TaNi intermetallic (P4/mmm, tetragonal), lattice parameters set to TaPt values / DFT (r2SCAN) / mean NN distance: 2.803 Å / mean distance between the nickel site and the 12 closest atoms: 2.836 Å
Pd2ZnIn2 (P-3m1) / DFT (r2SCAN) / absorption cross section per particle volume (C_abs/V) for a small sphere immersed in water, 400 to 700 nm: 17 μm²/μm³ / absorption cross section per particle volume (C_abs/V) for a small sphere immersed in water, 700 to 1350 nm: 8.3 μm²/μm³
scheelite-type KTcO4 (I41/a) / DFT (PBEsol) / conduction-band effective mass: 2.55 m_e
Sc₂Pt₂Sn intermetallic (C2/c, monoclinic) / DFT (r2SCAN) / imaginary dielectric function ε2 (interband only) at 3 eV: 14 / imaginary dielectric function ε2 (interband only) at 5 eV: 9.2
MgHfAl intermetallic (P3, trigonal) / DFT (r2SCAN) / average volume per atom: 19.5 A^3/atom
hafnium disulphide (Pa3̄, cubic) / rev-vdW-DF2 / relative total energy (Fd3̄m phase taken as zero): 242.5 meV per atom
Hf₃IrPdIn₃ intermetallic (P6̄, hexagonal) / SevenNet-l3i5 (machine-learned potential) (remark: without LO-TO splitting) / top zone-centre optical mode: 150 1/cm
barium platinum phosphide (Ba₂Pt₅P) (I4mm, tetragonal) / DFT (r2SCAN) / absorption cross section per particle volume (C_abs/V) for a small sphere immersed in water, 400 to 700 nm: 15 μm²/μm³ / absorption cross section per particle volume (C_abs/V) for a small sphere immersed in water, 700 to 1350 nm: 5.8 μm²/μm³
BaAu2O4 (I41/a), F on O's site / r2SCAN with HSE06 band edges (remark: further charges may be stable) / zero-phonon line energy E_ZPL for capture of a hole by the defect with charge 0: 1.76 eV / E_rel (h⁺ capture at q = 0): 0.72 eV / average phonon energy for hole capture in charge state 0: 37 meV / lower-bound Huang-Rhys factor for capture of a hole by the defect with charge 0: 19.5 / classical barrier ΔEb for non-radiative hole capture in the 0 charge state: 0.37 eV / free-to-bound emission peak (radiative hole capture, initial q = 0): 1.04 eV
YCuAu₂ intermetallic (P4/mmm, tetragonal) / DFT (r2SCAN) / formation energy per atom: -0.40 eV atom⁻¹
hexagonal titanium (0001)/orthorhombic Cu₂MgSiSe₄ (010) stack / r2SCAN+rVV10 with HSE06 band edges (remark: this method failed a lab check: a barrier's change between two metals on one substrate) / barrier height ΦBn: 1.19 eV / barrier height ΦBp: 0.931 eV
calcium iridium platinum silicide (CaIrPtSi₂) (I4̄m2, tetragonal) / DFT (r2SCAN) / bulk modulus K: 150 GPa
indium uranium bromide (InUBr₆) (R3̄, rhombohedral) / r2SCAN+U / magnetization M: 0.00 Bohr magnetons per atom
Na2LiSnBr6 (R3) / r2SCAN+rVV10 / hull distance: 63 meV per atom / cohesive energy: 2.95 eV atom⁻¹ / crystal density: 3.71 g cm⁻³ / ΔHf (incl. SOC): -1.321 eV atom⁻¹
double perovskite lanthanum zinc titanate, chlorine dopant on an oxygen site (Cl_{O}) (site 3 of 3), on 1 of 24 sublattice sites / hybrid DFT (HSE06) / energy of substitution: 3.97 eV
lanthanum scandium gallium oxide (La₂Sc₂Ga₂O) (I4/mmm, tetragonal) / DFT (r2SCAN) / DOS(EF): 0.33 per eV per atom
copper vanadium selenide (P4̄3m, cubic) / DFT (r2SCAN) / average second-order on-site IFC of Cu atoms: 92 N/m / average second-order on-site IFC of V atoms: 295 N/m / average second-order on-site IFC of Se atoms: 155 N/m
Mg₆Cu₂Ag intermetallic (Immm, orthorhombic) / DFT (r2SCAN) / plasma frequency ωp: 4.94 eV / Fermi velocity vF (rms): 7.88 ×10⁵ m/s / electrical resistivity times electron MFP: 17.1 ×10⁻¹⁶ Ω m² / minimum plasma frequency: 4.70 eV / maximum plasma energy ħω_p: 5.11 eV / figure of merit ρλ along the optimal transport axis: 16.2 ×10⁻¹⁶ Ω m²
RhPtZn6 (Pmm2) / DFT (r2SCAN) / bulk modulus K: 142 GPa
samarium aluminum germanide (SmAlGe) (I4₁md, tetragonal) / DFT (r2SCAN) / wavelength of the dip in R(λ): 410 nm / dip reflectance: 41 %
Ca₅Si₂N₆ (C2/m, monoclinic) / hybrid DFT (HSE06) / ε_inf: 4.46 / n: 2.11 / birefringence δ: 0.068 / sub-bandgap reflectance: 0.128 / electronic polarisability: 23.5 Å³ per formula unit
V₂MoCr intermetallic (Fm3̄m, cubic), -0.75% [110] uniaxial strain / DFT (PBEsol) / computed electronic band gap: 0.00 eV
FeNi₂Rh intermetallic (P4/mmm, tetragonal) / DFT (r2SCAN) / G: 103 GPa / Young's modulus E: 267 GPa / Poisson ratio: 0.30 / crystal density: 9.65 g cm⁻³ / bulk modulus (K): 218 GPa / universal elastic anisotropy (AU): 1.2
C4H5N2SCl (Cmcm) / r2SCAN+rVV10 / hull distance: 220 meV per atom / cohesive energy: 4.50 eV atom⁻¹ / crystal density: 1.51 g cm⁻³
tetragonal thallium monoselenide / DFT (r2SCAN) / average volume per atom: 29.4 A^3/atom; vs expt.: volume 28.02 Å³/atom (diffraction)
hafnium titanium nitride (HfTi₂N₂) (Immm, orthorhombic) / DFT (r2SCAN) / crystal density: 8.14 g cm⁻³ / energy above the lowest-energy combination of other phases: -12 meV per atom / total DOS at the Fermi energy: 0.40 per eV per atom
potassium heptafluoroprotactinate(V) (C2/c, monoclinic) / DFT (r2SCAN) / highest phonon frequency ω_max: 545 1/cm / phonon band center: 227 1/cm / Debye characteristic temperature from the first moment of the phonon spectrum: 436 K / widest phononic band gap: 19 1/cm / zero-point energy: 42.2 meV per atom / cv at 298 K: 0.500 kJ/(kg K)
molybdenum aluminum germanide (MoAlGe) (P3₂12, trigonal) / DFT (r2SCAN) / Mo 4d PDOS per atom integrated over occupied states: 5.6 / Mo 4d-band center vs. EF (occupied states): -2.31 eV / Al 3p PDOS per atom integrated over occupied states: 2.0 / Al 3p-band center vs. EF (occupied states): -4.21 eV / Ge 4s PDOS per atom integrated over occupied states: 1.2 / Ge 4s-band center vs. EF (occupied states): -9.00 eV
Pnma SrZnO2(001) on Fd-3m Si(111) / r2SCAN+rVV10 / ideal work of separation (W_sep): 2.16 J/m² / shortest nearest-neighbour distance across the interface: 1.73 Å / interface dipole (ID): -1.91 eV
Mn3FeAl4 (P4/mmm) / PET-OMat-S (machine-learned potential) (remark: doubtful: it relaxed to a cell whose proportions differ from the given one's by over 8%) / VRH shear modulus G: 75.71 GPa / aggregate Young's modulus Y (VRH): 192.8 GPa / single-crystal elastic constant C11: 275.4 GPa / single-crystal elastic constant C12: 81.72 GPa / single-crystal elastic constant C13: 116.0 GPa / single-crystal elastic constant C33: 145.1 GPa
Sr₂Mg intermetallic (P4/mmm, tetragonal) / DFT (r2SCAN) / wavelength of the dip in R(λ): 550 nm / dip reflectance: 46 %
NaLiRaSnSe4 (I-4) / r2SCAN+D3(BJ) / ε(0): 9.4